Calculated properties

When RbAt (space group Fm-3m) is calculated with r2SCAN+rVV10, the net moment is 0.00 μB per atom.
When half-Heusler CoVGe is calculated with r2SCAN, the calculated least direct gap is 1.62 eV.
We ran r2SCAN on GaNi₂Y (space group P6₃/mmc) and found that its density is 7.02 g/cm³, its cohesive energy is 4.62 eV/atom and its states at Fermi level is 0.53 per eV per atom.
We ran r2SCAN on TlPbLaSe6 (space group I4cm) and found that its density is 6.58 g/cm³ and its cohesive energy is 3.54 eV/atom.
We ran PBE on Ta₅Ge₃ (space group I4/mcm) and found that its density of states within about 0.4 eV of the Fermi level is 0.386 states/eV per atom.
We ran TASK on InGa₂N₃ (space group I4̄m2) and found that its hole mass (harmonic mean over directions) is 0.332 m_e.
We ran r2SCAN on ZnCu₂ScY (space group P4₂/mnm) and found that its energy of formation is -0.24 eV per atom.
When OsScMg₂O₆ (space group R3) is calculated with r2SCAN, the largest atomic moment is 1.37 μB, the magnetisation is 0.00 T and the lead of parallel spins over the best other order is -14 meV per magnetic atom.
We ran vdW-DF-cx on delta-CuTi (space group P4/mmm) and found that its calculated band gap is 0.00 eV.
We ran PBE on DyOCl (space group P4/nmm) and found that its density is 6.90 g/cm³ and its energy above competing phases is 43 meV/atom.
We ran PBEsol on Nb₂W₃ (space group R3̄m) and found that its resistivity at 300 K is 4.9 μΩ cm.
We ran phonons alone in r2SCAN, at 300 K on Al₉NiCa (space group P6₃/mmc) and found that its mean free path of electrons at 300 K in r2SCAN is 11.0 nm.
When HgCl4 (space group I4/m) is calculated with r2SCAN+rVV10, the energy of formation is -0.30 eV per atom.
We ran r2SCAN+rVV10 on MoCr₂Li₃O₆ (space group C2/m) and found that its density is 4.91 g/cm³, its energy above competing phases is 61 meV/atom and its cohesive energy is 5.25 eV/atom.
We ran r2SCAN on a (111) slab of B33 NiZr (no spin) and found that its work function is 3.85 eV.
We ran r2SCAN on Zn₂Ni₃Ca (space group P6̄2m) and found that its energy of formation is -0.26 eV per atom.
We ran PBE on Ni₂Si (dinickel silicide) (space group Pnma) and found that its density is 7.29 g/cm³, its energy above competing phases is -44 meV/atom, its cohesive energy is 5.24 eV/atom and its states at Fermi level is 0.51 per eV per atom. Measurements on it find a density of 7.21 g/cm³ (290 K).
We ran r2SCAN on Ni₂Rb₂Cs₅F₁₁ (space group I4/mmm) and found that its energy above competing phases is 3 meV/atom.
We ran r2SCAN on Zn₄Cu₃Ru₂Sc₃ (space group P4/mmm) (no spin) and found that its density is 7.34 g/cm³, its cohesive energy is 3.84 eV/atom and its states at Fermi level is 0.32 per eV per atom.
We ran PBE on D022 vanadium trialuminide (space group I4/mmm) (-0.8% uniaxial strain along [110]) and found that its lowest optical phonon at the zone centre (negative if imaginary) is 215.6 cm⁻¹.
When ReC₂ (space group P6₃/mmc) is calculated with PBE, the calculated band gap is 0.00 eV.
When OsGe₂ (osmium digermanide) (space group C2/m) is calculated with HSE06, the calculated least direct gap is 0.79 eV.
We ran r2SCAN+D4 on SBr₂ (sulfur dibromide) (space group Aea2) and found that its density is 3.24 g/cm³ and its energy above competing phases is 137 meV/atom.
We ran r2SCAN+rVV10 on NbHf₂HS₆ (space group R3m) and found that its density is 5.54 g/cm³, its energy above competing phases is 48 meV/atom and its cohesive energy is 5.53 eV/atom.
When ScYSe₂I₂ (space group P2₁/m) is calculated with vdW-DF-cx, the density is 4.68 g/cm³ and the energy above competing phases is 19 meV/atom.
When double perovskite MoMnBa₂O₆ is calculated with r2SCAN+U, the density is 6.28 g/cm³.
When Rh₂TcMo (space group I4̄m2) is calculated with PBEsol with the coupling to phonons, the Sommerfeld coefficient γ is 17.64 mJ/(mol K²).
We ran r2SCAN on Nb₂C (diniobium carbide) (space group P3̄m1) and found that its resistivity from phonons at 300 K (in the basal plane) is 24.39 μΩ cm, its resistivity from phonons at 300 K (along c) is 20.33 μΩ cm, its electron-phonon coupling constant λ is 0.206 and its electrons' mean free path at 300 K is 13.03 nm. Experimentally, Nb2C (hcp, P63/mmc) has a resistivity of 65 μΩ cm (298 K).
When half-Heusler RhMnSb is calculated with r2SCAN, the volume is 18.9 Å³ per atom. Experimentally, it has a volume of 19.34 Å³/atom (diffraction).
When FeI₂ (iron(II) iodide) (space group P3̄m1) (+3% biaxial strain in the (0001) plane) is calculated with rev-vdW-DF2, the lattice constant a is 4.077 Å, the lattice constant c is 6.497 Å, the density is 5.497 g/cm³, the mean distance to the nearest neighbour is 2.833 Å, the shortest distance from I to its first shell of neighbours is 2.833 Å and the longest distance from I to its first shell of neighbours is 2.833 Å. In experiments on unstrained FeI2 (CdI2 type, P-3m1), a = 4.048, c = 6.764 Å. In experiments on unstrained FeI2 (P-3m1), the density is 5.315 g/cm³.
When GaInTe₂ (space group P3m1) is calculated with PET-MAD-S 1.6 (machine-learned potential) (remark: doubtful: it includes the strain energy of another functional's geometry), the energy of formation is -0.46 eV per atom.
When InBaTl₃I₆ (space group I4mm) is calculated with r2SCAN+rVV10, the volume is 39.7 Å³ per atom.